According to CCSD(T) embedded in MP2 and periodic PBE-D3, C$_{2}$H$_{4}$ bound to the Ca atom in the −3% strained MgO(001) surface has a BE of 0.346 eV.
At the PBE level, germanium (space group Fmmm, #69) shows a V/N of 19 Å3/atom. Experimentally, Ge (Fd-3m) has a volume of 22.64 Å³/atom (298 K, diffraction).